Computed values

With PET-OMAD-S (machine-learned potential), we obtain for cubic SrF2 (Fm-3m) (at 6 GPa) a longitudinal sound velocity vl (polycrystalline) of 5.630 km s⁻¹, a speed of sound (shear waves, polycrystal) of 2.861 km s⁻¹ and a Debye characteristic temperature from elastic data of 388.8 K. When SrF2 (Fm-3m) at ambient pressure is measured, the transverse speed of sound is 2.852 km/s (260 K, Hill average of single-crystal elastic constants). When SrF2 (fluorite, Fm-3m) at ambient pressure is measured, the longitudinal speed of sound is 5.248 km/s (295 K, Hill average of single-crystal constants, ultrasonic pulse) and the Debye temperature is 372.8 K (300 K, from elastic constants, Hill average of single-crystal constants, ultrasonic pulse).

Calculations on ordered Sr0.5Ca0.5Cd2P2 (C2/m) with PBEsol yield a longitudinal sound velocity vl (polycrystalline) of 4.647 km s⁻¹, a speed of sound (shear waves, polycrystal) of 2.683 km s⁻¹ and a Debye characteristic temperature from elastic data of 314.2 K.

Calculations on Mg2SiSe4 (Fd-3m) with PBEsol yield a longitudinal sound velocity vl (polycrystalline) of 4.948 km s⁻¹, a speed of sound (shear waves, polycrystal) of 2.639 km s⁻¹ and a Debye characteristic temperature from elastic data of 313.4 K.

With PBEsol, we obtain for Sc3PbSe4 (Pm-3m) a longitudinal sound velocity vl (polycrystalline) of 4.512 km s⁻¹, a speed of sound (shear waves, polycrystal) of 2.436 km s⁻¹ and a Debye characteristic temperature from elastic data of 288.8 K.

Calculations on antifluorite Mg2Ge (Fm-3m) with PBEsol yield a longitudinal sound velocity vl (polycrystalline) of 5.940 km s⁻¹, a speed of sound (shear waves, polycrystal) of 3.696 km s⁻¹ and a Debye characteristic temperature from elastic data of 436.7 K. In experiments on Mg2Ge (Fm-3m), the Debye temperature is 492 K (from elastic constants measured by sound velocities at 80-300 K).

With PBEsol, we obtain for Ba2SrHg3 (P-3m1) a longitudinal sound velocity vl (polycrystalline) of 2.527 km s⁻¹, a speed of sound (shear waves, polycrystal) of 1.419 km s⁻¹ and a Debye characteristic temperature from elastic data of 146.7 K.

With PBEsol, we obtain for RuTe2 (Pa-3) a longitudinal sound velocity vl (polycrystalline) of 5.165 km s⁻¹, a speed of sound (shear waves, polycrystal) of 3.042 km s⁻¹ and a Debye characteristic temperature from elastic data of 360.4 K.

With PBEsol, we obtain for CsCl-type CsBr (Pm-3m) a longitudinal sound velocity vl (polycrystalline) of 2.486 km s⁻¹, a speed of sound (shear waves, polycrystal) of 1.435 km s⁻¹ and a Debye characteristic temperature from elastic data of 140.7 K. In experiments on it, the longitudinal speed of sound is 2.478 km/s (CsCl type, single crystal, 298 K, Hill average of single-crystal constants, ultrasonic pulse), the transverse speed of sound is 1.413 km/s (CsCl type, single crystal, 286 K, Hill average of single-crystal constants, ultrasonic pulse) and the Debye temperature is 144 K (calorimetric, approximate high-temperature limit).

Calculations on fcc NiH with PET-OMAD-S (machine-learned potential) yield a longitudinal sound velocity vl (polycrystalline) of 6.884 km s⁻¹, a speed of sound (shear waves, polycrystal) of 3.616 km s⁻¹ and a Debye characteristic temperature from elastic data of 656.1 K. In experiments on it, the Debye temperature is 366 K.

With PBEsol, we obtain for ZrSiC2 (P3m1) (uniaxial strain ε = +1.2% along [11-20]) a longitudinal sound velocity vl (polycrystalline) of 7.191 km s⁻¹, a speed of sound (shear waves, polycrystal) of 3.440 km s⁻¹ and a Debye characteristic temperature from elastic data of 487.1 K.

Calculations on BeZnS2 (P3m1) (uniaxial strain ε = -1% along [0001]) with PBEsol yield a longitudinal sound velocity vl (polycrystalline) of 6.508 km s⁻¹, a speed of sound (shear waves, polycrystal) of 3.569 km s⁻¹ and a Debye characteristic temperature from elastic data of 464.7 K.

With PBEsol, we obtain for AlInGa2S6 (R3) a longitudinal sound velocity vl (polycrystalline) of 5.796 km s⁻¹, a speed of sound (shear waves, polycrystal) of 2.877 km s⁻¹ and a Debye characteristic temperature from elastic data of 361.7 K.